First-principles data

| Crystal | Symmetry | Case | Theory | Remark | Result | experiment |
|---|---|---|---|---|---|---|
| LiCuNiF6 | No. 102 | - | r2SCAN+U | - | cell volume per atom 10.4 Å³ per atom | - |
| Y2Ni4Ga3 | No. 64 | - | DFT (r2SCAN) | - | reflectivity (450 nm) 48 %; reflectivity (550 nm) 55 %; reflectivity (633 nm) 58 %; reflectivity (650 nm) 58 % | - |
| AlSb0.1875As0.8125/GaAs heterojunction, coherently strained to (110)-oriented GaAs | - | - | HSE06 + spin-orbit coupling | - | conduction-band edge of GaAs above that of AlSb0.1875As0.8125 0.056 eV; valence-band edge of AlSb0.1875As0.8125 above that of GaAs -0.154 eV; calculated band gap E_g of AlSb0.1875As0.8125 1.402 eV; calculated band gap E_g of GaAs 1.304 eV | - |
| amorphous Al52B39Si9 oxynitride with 43% N | - | - | r2SCAN with HSE06's shift | a learned potential made the glass | calculated Tauc optical gap 4.867 eV; n (λ = 633 nm) 1.786 | - |
| ordered SnS0.5Se0.5Te | No. 156 | (0001) biaxial strain, ε_∥ = +2%, ε_⊥ = 0 | r2SCAN+D3(BJ) | without LO-TO splitting | ω_max(Γ) 265 cm-1 | - |
| Rb2YBiS4 | No. 10 | - | r2SCAN+rVV10 | - | hydrostatic pressure coefficient of the energy gap 25.9 meV/GPa; calculated band gap volume deformation potential -1.20 eV; calculated change in the smallest direct energy gap per unit volumetric strain -1.67 eV; B 46.6 GPa | - |
| Rb3Ce3TiTe8 | No. 166 | - | r2SCAN+rVV10 | - | per-atom electron population of the occupied Rb(4p) states 6.0; barycentre of the filled part of the Rb 4p band referenced to the valence band edge E_v -11.74 eV; per-atom electron population of the occupied Ce(5d) states 1.8; per-atom electron population of the occupied Ce(4f) states 1.2; barycentre of the filled part of the Ce 4f band referenced to the valence band edge E_v -0.15 eV; per-atom electron population of the occupied Ti(3d) states 2.6 | - |
| Zr2PdCu3Al2 | No. 156 | - | DFT (r2SCAN) | - | product of resistivity and electron mean free path along the least favourable axis 47.1 ×10⁻¹⁶ Ω m² | - |
| Cr3Ga/ZnO(0001) stack | - | - | r2SCAN with HSE06 band edges | this method failed its lab check | φ_Bn -1.21 eV; φ_Bp 3.71 eV | - |
| Ti4AlSnC2 | No. 187 | - | DFT (r2SCAN) | - | product of resistivity and electron mean free path along the least favourable axis 31.7 ×10⁻¹⁶ Ω m² | - |
| R-3m GaGeTe(0001) on P-3m1 SrMg2Bi2(0001) | - | - | r2SCAN+rVV10 | - | separation work 0.29 J/m²; shortest interfacial contact distance 3.28 Å | - |
| KCuPO4 | No. 61 | - | DFT (r2SCAN) | - | cell volume per atom 14.7 Å³ per atom | volume 14.68 Å³/atom (diffraction) |
| Mg4NiRh | No. 65 | -2% (010) biaxial strain | HISS | - | density of states within about 0.2 eV of the Fermi energy 0.225 states/eV per atom; E(ε) − E(0) 5.541 meV/atom; mean in-plane stress σ_∥ (positive = tensile) -2.858 GPa | - |
| Cs3AgF6 | I4/mmm | - | DFT (r2SCAN) | - | E_hull 23 meV/atom; crystal binding energy relative to isolated atoms 3.32 eV per atom; density 4.68 g/cc | - |
| La6Mg23Bi (110) | No. 225 | - | DFT (r2SCAN) | - | γ_surf 0.89 J/m² | - |
| Ti3Mn2N | No. 155 | - | DFT (r2SCAN) | - | density 5.57 g/cc; crystal binding energy relative to isolated atoms 4.90 eV per atom; DOS(E_F) 0.51 per eV per atom | - |
| ZrAl3-type Pd3In | No. 139 | free carriers (electrons) | r2SCAN + spin-orbit coupling | The undoped crystal's own electrons and holes change the coefficient by 10 μV/K or more up to 10²¹ per cm³ at 300 K, up to 10²¹ at 600 K and up to 10²¹ at 900 K, and the second set's often at heavier doping and lower temperature too. Those values, of which some even have their sign reversed, hang on the overlap, and on giving electrons and holes the same relaxation time | Seebeck coefficient α for a doping density of 1e+18/cm³ at 600 K 0 μV/K; Seebeck coefficient α for a doping density of 1e+19/cm³ at 600 K 0 μV/K; Seebeck coefficient α for a doping density of 1e+20/cm³ at 600 K 0 μV/K; Seebeck coefficient α for a doping density of 1e+21/cm³ at 600 K -7 μV/K | - |
| F-43m ZnSe(100) on P63mc ZnS(10-10) | - | - | r2SCAN+rVV10 | - | separation work 0.556 J/m²; shortest interfacial contact distance 2.28 Å; potential step due to the interface dipole -0.252 eV | - |
| CdPdF6 | No. 148 | Y on the Cd site (Y_Cd), under the most favorable growth conditions for the defect | r2SCAN with HSE06 band edges | further charges may be stable | E_form at the VBM (q = +1) -1.82 eV; E_form at the VBM (q = 0) 0.51 eV | - |
| Ti2NbAl3 (11-20) | No. 164 | film thickness 4.5 Å | BEEF-vdW | - | work function Φ 4.26 eV | - |
| Cs2PdICl3 | No. 38 | - | r2SCAN+rVV10 | - | Bader volume averaged over Cs sites 37.7 Å³; Bader volume averaged over Pd sites 24.8 Å³; Bader volume averaged over I sites 49.9 Å³; Bader volume averaged over Cl sites 32.1 Å³ | - |
| FeOBr | No. 29 | - | r2SCAN+U+rVV10, by a search for non-collinear orders | - | net magnetisation with non-collinear spins allowed 0.00 μB per formula unit | - |
| KH3PO3F | No. 14 | free carriers (electrons) | HSE06 + spin-orbit coupling | - | Seebeck coefficient α for a doping density of 1e+18/cm³ at 900 K -747 μV/K; Seebeck coefficient α for a doping density of 1e+19/cm³ at 900 K -549 μV/K; Seebeck coefficient α for a doping density of 1e+20/cm³ at 900 K -351 μV/K; Seebeck coefficient α for a doping density of 1e+21/cm³ at 900 K -152 μV/K | - |
| Li3SbS4 | P-43m | +1% biaxial strain in the (001) plane, other dimensions held | DFT-PBEsol | doubtful | average ε_∞ 4.645; directionally averaged long-wavelength refractive index 2.155 | - |
| Sr3Se2S | No. 164 | temperature: 600 K | r2SCAN+rVV10 | - | lattice thermal conductivity (κ_l) along [100] 4.0 W m⁻¹ K⁻¹; lattice thermal conductivity along the b axis 4.0 W m⁻¹ K⁻¹; phonon thermal conductivity parallel to c 3.9 W m⁻¹ K⁻¹ | - |
| NaSc2Zr2C3Cl2 | No. 166 | - | r2SCAN+rVV10 | - | magnetic moment per atom 0.00 Bohr magnetons per atom | - |
| CaCu2O3 | Cmmm | - | hybrid DFT (HSE06) | - | largest magnitude of the magnetisation integrated over one Cu-centred atomic sphere 0.67 μ_B | CaCu2O3 (orthorhombic pseudo-ladder, Pmmn): ordered moment 0.2 μB (single crystal, for Cu, neutron diffraction) |
| BaRh2Si9 | C2/c | - | DFT (r2SCAN) | - | Bader volume averaged over Ba sites 24.4 Å³; Bader volume averaged over Rh sites 19.1 Å³; Bader volume averaged over Si sites 16.2 Å³ | - |
| InS | No. 166 | - | r2SCAN+rVV10 and r2SCAN | - | band center of the strongest IR absorption 255 cm-1; maximum IR mode intensity 467 km/mol; summed IR intensity ΣI_IR 528 km/mol; highest LO frequency of the IR-active modes 316 cm-1 | - |
| Ca4GeP4 | No. 137 | P self-interstitial (P_i), under the most favorable growth conditions for the defect | r2SCAN with HSE06 band edges | - | E_form at the VBM (q = +3) 1.40 eV; E_form at the VBM (q = +2) 1.52 eV; E_form at the VBM (q = +1) 1.30 eV; E_form at the VBM (q = 0) 2.08 eV | - |
| Sc3Mg2In3 | No. 71 | - | DFT (r2SCAN) | - | per-atom electron population of the occupied Sc(3d) states 1.9; scandium 3d band centre (filled states only, Fermi level at zero) -1.31 eV; per-atom electron population of the occupied In(5s) states 1.3; indium 5s band centre (filled states only, Fermi level at zero) -5.83 eV; per-atom electron population of the occupied In(5p) states 2.8; indium 5p band centre (filled states only, Fermi level at zero) -2.44 eV | - |
| ScGe | No. 63 | As on the Ge site (As_Ge), 12.5% As doping | BEEF-vdW | - | density of states within about 0.4 eV of the Fermi energy 0.497 states/eV per atom | - |